Simulation summary

rhombohedral MgGeN2 (R3m) | PET-OMAD-S (machine-learned potential) | c44: 50.21 GPa | Voigt-Reuss-Hill Poisson ratio ν_VRH: 0.295 | polycrystalline longitudinal sound velocity: 7.194 km/s | transverse elastic wave velocity in the polycrystal: 3.882 km/s | θ_D from the mean sound velocity: 563.9 K
rhombohedral MnBiInTe4 (R3m), isolated sheet, thickness 1 layer | PBE+D3(BJ) | cleavage energy: 0.5 J/m²
hexagonal Nb5Pt3B (P6_3/mcm) | GGA-PBE | ρ_calc: 12.21 g/cm3 | energy above the lowest-energy combination of other phases: 44 meV atom⁻¹ | cohesive energy: 7.01 eV per atom | DOS(E_F): 0.82 per eV per atom
monoclinic BaGa2Ge2O8 (P2_1/c) | r2SCAN+rVV10 | magnetic moment per atom: 0.0 μ_B/atom
tetragonal Pr2MgNi2 (201) surface (P4/mbm), spin-paired calculation | r²SCAN | surface energy σ: 1.0 J/m²
monoclinic Mg2MnH7 (C2/c) | GGA-PBE | ρ_calc: 2.49 g/cm3 | energy above the lowest-energy combination of other phases: -6 meV atom⁻¹ | cohesive energy: 2.47 eV per atom
GaTeCl (P213) | r2SCAN+rVV10 | ρ_calc: 4.55 g/cm3 | cohesive energy: 3.07 eV per atom [measured: GaTeCl (phase not stated): density = 4.17 g/cm³]
Li (Im-3m), at 1 GPa | MEAM (force field) | volume per atom: 20 Å³/atom [measured: Li (Im-3m) at ambient pressure: volume = 21.05 Å³/atom (20 K, diffraction)]